{"compound": "ZrSSe", "space_group": "P21/m, No. 11", "method": "LDA", "formation energy [eV per atom]": -1.53}
{"compound": "AgGePH3Br3", "space_group": "Cc", "method": "HSE", "net magnetic moment [μB per atom]": 0.00}
{"compound": "cubic CsF(100)/monoclinic MgWO4(010) stack", "method": "r2SCAN+rVV10", "work of separation [J/m²]": 0.53, "shortest distance across [Å]": 1.91, "interface dipole [eV]": -1.80}
{"compound": "ZrPd5Ga", "space_group": "P4/mmm, No. 123", "method": "LDA", "remark": "doubtful: it includes the strain energy of another functional's geometry", "formation energy [eV per atom]": -0.72}
{"compound": "ordered LaTe0.75S0.25", "space_group": "Cmmm, No. 65", "method": "r2SCAN+rVV10", "electrons per atom (filled shells, La 5d)": 2.2, "electrons per atom (filled shells, La 4f)": 0.2, "band centre from the Fermi level (filled shells, La 4f) [eV]": -2.15, "electrons per atom (filled shells, Te 5s)": 1.6, "band centre from the Fermi level (filled shells, Te 5s) [eV]": -12.09, "electrons per atom (filled shells, Te 5p)": 4.4}
{"compound": "MnRhPdZn", "space_group": "F-43m, No. 216", "method": "r²SCAN", "mean Bader charge (Mn) [e]": 0.88, "mean Bader charge (Rh) [e]": -0.68, "mean Bader charge (Pd) [e]": -0.61, "mean Bader charge (Zn) [e]": 0.41}
{"compound": "tetragonal Y2Ge2O7", "method": "a learned potential, harmonic, on a structure that the potential relaxed and DFT didn't", "lowest optical phonon at Γ (negative if imaginary) by a learned potential [cm⁻¹]": 67, "highest phonon at Γ without the LO shift by a learned potential [cm⁻¹]": 918, "lowest phonon among the waves that double the cell (negative if imaginary) by a learned potential [cm⁻¹]": 39, "most imaginary phonon (negative, or 0 if there is none) by a learned potential [cm⁻¹]": 0, "top of the phonon spectrum by a learned potential [cm⁻¹]": 935, "mean phonon frequency by a learned potential [cm⁻¹]": 391}
{"compound": "KBeUS4", "space_group": "P21/m", "method": "r²SCAN", "calculated least direct gap [eV]": 0.11, "calculated band gap with spin-orbit coupling [eV]": 0.13}
{"compound": "CeAl2", "space_group": "Fd-3m, No. 227", "method": "r2SCANh", "volume [Å³ per atom]": 21.8, "measured": "volume 21.74 Å³/atom (diffraction)"}
{"compound": "Ag2BeGeSe4", "space_group": "I-4, No. 82", "method": "HSE", "calculated band gap [eV]": 1.69}
{"compound": "AgCu", "space_group": "P4/mmm", "method": "SevenNet-l3i5 (machine-learned potential)", "elastic constant C44 [GPa]": 55.03, "Poisson's ratio (Hill average)": 0.366, "longitudinal speed of sound in a polycrystal [km/s]": 4.159, "transverse speed of sound in a polycrystal [km/s]": 1.909, "elastic Debye temperature [K]": 259.7}
{"compound": "hexagonal CdS(11-20)/tetragonal CuInS2(101)", "method": "r2SCAN+rVV10 with HSE06 band edges", "valence offset (film less substrate) [eV]": -0.900, "conduction offset (film less substrate) [eV]": 0.103, "measured": "the interface of CdS with CuInS2: valence band offset 0.6 eV (in size, core-level XPS)"}
{"compound": "C6H7NO3", "space_group": "P21/m", "method": "r2SCAN+rVV10 shifted to the HSE06 gap", "refractive index at long wavelengths": 1.69, "electronic permittivity": 2.86, "refractive index at 589 nm": 1.72, "birefringence at long wavelengths": 0.330, "birefringence at 589 nm": 0.370, "Abbe number": 29}
{"compound": "Ba2Pt6BAs", "space_group": "R-3m, No. 166", "method": "r²SCAN", "reflectance (450 nm) [%]": 48, "reflectance (550 nm) [%]": 55, "reflectance (633 nm) [%]": 55, "reflectance (650 nm) [%]": 55}
{"compound": "InGa3O6", "space_group": "P-1", "system": "Mg on In's site", "method": "r2SCAN with HSE06 band edges", "remark": "further charges may be stable", "emission width at 300 K (electron capture at charge 0) [eV]": 0.64}
{"compound": "MgCdO2", "space_group": "R-3m", "system": "interstitial Mg", "method": "r²SCAN", "remark": "with the framework broken", "binding energy of one added Mg atom [eV]": -3.09}